First-principles data

formula & space group & case & method & mean-field T_N from exchange constants fitted to magnetic orderings in HSE06 [K] & θ$_{CW}$ (HSE06, fit to magnetic configurations) [K] & magnon bandwidth from HSE06 energy mapping [meV] & magnon velocity from HSE06 energy mapping [km/s] & measured \\
\hline
nickel tungstate & #13 & transition: Néel & HSE06 fit to orders & 43 & -18 & 16 & 6.1 & Curie-Weiss temperature -85 K (along b, by magnetic susceptibility, on a single crystal) \\